Simulation summary

PET-OMat-S (machine-learned potential) run on hexagonal Fe3Sn, +1% axial strain along [1-100] at fixed cross-section finished: lowest optical phonon at the zone centre (negative if imaginary) = 107.2 cm⁻¹
DFT (PBEsol) run on CaAuAg3 [I4mm] finished: lowest optical phonon at the zone centre (negative if imaginary) = 73.86 cm⁻¹
DFT (r2SCAN) run on trigonal NaSnGaF6 [#149] finished: lowest optical phonon at the zone centre (negative if imaginary) = -27.46 cm⁻¹, mean electronic relative permittivity = 2.574, long-wavelength refractive index (mean over directions) = 1.604, birefringence (extraordinary less ordinary index) = 0.012
DFT (r2SCAN) run on tetragonal NaMgPO4 [#82], pressurized to 20 GPa finished: lowest optical phonon at the zone centre (negative if imaginary) = 143.6 cm⁻¹
DFT (PBEsol) run on hexagonal Mo2Ru3Ni [#187], +6.75% shear, axes [11-20] and [1-100] finished: lowest optical phonon at the zone centre (negative if imaginary) = 66.03 cm⁻¹
DFT (PBEsol) run on tetragonal V8Pd [#139] finished: lowest optical phonon at the zone centre (negative if imaginary) = 146.2 cm⁻¹
rVV10 run on rhombohedral SnPS3 [#148], -3% axial strain along [11-20] at fixed cross-section finished: lowest optical phonon at the zone centre (negative if imaginary) = 44.03 cm⁻¹
DFT (r2SCAN) run on tetragonal Ge2SSe [#141], pressurized to 2 GPa finished: lowest optical phonon at the zone centre (negative if imaginary) = -129.7 cm⁻¹
PET-MAD-S 1.6 (machine-learned potential) run on trigonal BaLaPd2P2 [#164], pressurized to 1.5 GPa finished: lowest optical phonon at the zone centre (negative if imaginary) = 76.68 cm⁻¹
DFT (PBEsol) run on monoclinic ZrTiSb2O [#12] finished: lowest optical phonon at the zone centre (negative if imaginary) = 33.73 cm⁻¹
EAM (force field) run on orthorhombic PdAg5 [#65], ε_biax = +2.4% in the (100) plane, all other strains zero finished: lowest optical phonon at the zone centre (negative if imaginary) = 74.96 cm⁻¹
DFT (PBEsol) run on orthorhombic Ga3PN2 [#36] finished: lowest optical phonon at the zone centre (negative if imaginary) = 108.5 cm⁻¹
hybrid DFT (HSE06) run on orthorhombic MnAlSn [#62], ε_biax = +1.6% in the (001) plane, all other strains zero finished: lowest optical phonon at the zone centre (negative if imaginary) = 90.70 cm⁻¹
DFT (PBEsol) run on CsCaBN2 [I-4m2] finished: lowest optical phonon at the zone centre (negative if imaginary) = -207.0 cm⁻¹
MACE-MPA-0 (machine-learned potential) run on orthorhombic Na3PS4 [#31] finished: lowest optical phonon at the zone centre (negative if imaginary) = 38.57 cm⁻¹
DFT (PBEsol) run on monoclinic RbBiCl3F [#8] finished: lowest optical phonon at the zone centre (negative if imaginary) = 33.83 cm⁻¹, mean electronic relative permittivity = 3.307, long-wavelength refractive index (mean over directions) = 1.819
HISS+SOC run on L12 TaRh3 finished: lowest optical phonon at the zone centre (negative if imaginary) = 131.5 cm⁻¹
DFT (PBEsol) run on wolframite-type ScNbO4, (001) in-plane biaxial strain of +1% finished: lowest optical phonon at the zone centre (negative if imaginary) = 134.2 cm⁻¹, mean electronic relative permittivity = 5.454, long-wavelength refractive index (mean over directions) = 2.335
DFT (r2SCAN) run on monoclinic Ag2HgSiS3Se [#8] finished: lowest optical phonon at the zone centre (negative if imaginary) = 19.99 cm⁻¹
hybrid DFT (HSE06) run on orthorhombic CsSrI3 [#63] finished: lowest optical phonon at the zone centre (negative if imaginary) = 24.17 cm⁻¹
DFT (r2SCAN) run on orthorhombic TiV2Ga3 [#65], [010] axis strained uniaxially by +2.4% finished: lowest optical phonon at the zone centre (negative if imaginary) = 171.7 cm⁻¹
hybrid DFT (HSE06) run on orthorhombic Ca2CdNi2 [#71] finished: lowest optical phonon at the zone centre (negative if imaginary) = 98.35 cm⁻¹
DFT (r2SCAN) run on orthorhombic In5GaP5As [#25] finished: lowest optical phonon at the zone centre (negative if imaginary) = 45.83 cm⁻¹, mean lattice thermal conductivity at 300 K = 24.23 W/(m K), mean lattice thermal conductivity at 300 K with a single isotope of each element = 24.41 W/(m K)
PET-MAD-S 1.6 (machine-learned potential) run on orthorhombic Li3Cl2At [#44] finished: lowest optical phonon at the zone centre (negative if imaginary) = 63.39 cm⁻¹
DFT (LDA) run on monoclinic I [#13], ε_biax = +2% in the (001) plane, all other strains zero finished: lowest optical phonon at the zone centre (negative if imaginary) = 39.87 cm⁻¹
SevenNet-0 (machine-learned potential) run on rhombohedral CdPb3S3Se [#160], in the CdHg3S3Se lattice (remark: doubtful: a control may not isolate what it is meant to, or may not be quite as described) finished: lowest optical phonon at the zone centre (negative if imaginary) = -36.07 cm⁻¹
DFT (PBEsol) run on hexagonal Lu3Y2GaN6 [#187], in the Sc3Y2GaN6 lattice finished: lowest optical phonon at the zone centre (negative if imaginary) = 71.48 cm⁻¹
DFT (r2SCAN) run on hexagonal Sc2SbBi [#194], pressurized to 2 GPa finished: lowest optical phonon at the zone centre (negative if imaginary) = 60.33 cm⁻¹
DFT (r2SCAN) run on tetragonal In2SnSe [#122] finished: lowest optical phonon at the zone centre (negative if imaginary) = 39.81 cm⁻¹, mean lattice thermal conductivity at 300 K = 4.011 W/(m K), lattice thermal conductivity across the c axis at 300 K = 4.117 W/(m K), lattice thermal conductivity along the c axis at 300 K = 3.798 W/(m K), mean lattice thermal conductivity at 300 K with a single isotope of each element = 4.035 W/(m K)
DFT (PBEsol) run on δ-LiAlO2 finished: lowest optical phonon at the zone centre (negative if imaginary) = 186.5 cm⁻¹, mean lattice thermal conductivity at 300 K = 22.94 W/(m K), lattice thermal conductivity across the c axis at 300 K = 24.44 W/(m K), lattice thermal conductivity along the c axis at 300 K = 19.93 W/(m K), mean lattice thermal conductivity at 300 K with a single isotope of each element = 23.09 W/(m K) [expt.: LiAlO2 (P41212): thermal conductivity = 13.5 W/(m K) (300 K, experimental value quoted from Ortiz et al.)]
DFT (PBEsol) run on La3Y3Bi3Te2Se [Cm], at 1 GPa finished: lowest optical phonon at the zone centre (negative if imaginary) = 47.58 cm⁻¹
hybrid DFT (HSE06) run on CdZnSeTe [I212121], at 2 GPa finished: lowest optical phonon at the zone centre (negative if imaginary) = 44.72 cm⁻¹